Computed values

PET-OMat-S (machine-learned potential) gives CoCuPt8 intermetallic (space group Cmmm, orthorhombic) a cell volume per atom of 14.8 A^3/atom.
r2SCAN+rVV10 predicts that Cs2Yb2BiP (space group P4mm) has a cell volume per atom of 38.2 A^3/atom.
PBEsol gives Sr3Mg2Ag2Bi4 (space group P-3m1) (+2.4% biaxial strain in the (0001) plane) a cell volume per atom of 31.0 A^3/atom.
HSE06 gives GaVO3 (space group P63/mmc) a cell volume per atom of 10.3 A^3/atom.
r2SCAN gives Sc6IrCo5 intermetallic (space group Cmmm, orthorhombic) (+1.5% strain applied along the [001] axis) (remark: doubtful) a cell volume per atom of 15.8 A^3/atom.
PET-OMat-S (machine-learned potential) gives FeCo6Pt7 intermetallic (space group C2/m, monoclinic) ((001) biaxial strain, ε = +1%) a cell volume per atom of 13.7 A^3/atom.
r2SCAN predicts that Mn5Si (space group P4/mmm) has a cell volume per atom of 13.0 A^3/atom.
r2SCAN+rVV10 predicts that Sr2IrN (space group I-42d) has a cell volume per atom of 26.5 A^3/atom.
PET-MAD-S 1.6 (machine-learned potential) predicts that magnesium cadmium oxide (Mg2CdO3) (space group P-3m1, trigonal) ((10-10) biaxial strain, ε = +0.8%) has a cell volume per atom of 10.7 A^3/atom.
PET-MAD-S 1.6 (machine-learned potential) predicts that Mo3Te4 (space group R-3) (+2% uniaxial strain along [0001]) has a cell volume per atom of 26.4 A^3/atom. In experiments on unstrained Mo3Te4 (R-3), the volume is 24.94 Å³/atom (293 K, diffraction).
r2SCAN+rVV10 gives β-cristobalite SiO2 (space group I-42d, tetragonal) (+2% strain applied along the [110] axis) a cell volume per atom of 14.7 A^3/atom. In experiments on unstrained SiO2 (P3121), the volume is 12.62 Å³/atom (diffraction).
GFN1-xTB (tight binding) predicts that niobium selenide (NbSe2) (space group P6_3/mmc, hexagonal) has a cell volume per atom of 17.3 A^3/atom. In the lab, NbSe2 (P-6m2) shows a volume of 21.56 Å³/atom (diffraction).